First-principles data

r2SCAN+U ΔSCF, scaled to measurement run on Li₄CaGd₄Mg₃Si₄O₁₆F₈ (P1, no. 1) finished: est. first 4f-to-5d transition energy of Ce(III) in absorption = 2.69 eV
PBEsol ΔSCF, scaled to measurement run on Ca₃GeSi₂O₉ (P1̄, no. 2) finished: est. first 4f-to-5d transition energy of Ce(III) in absorption = 3.66 eV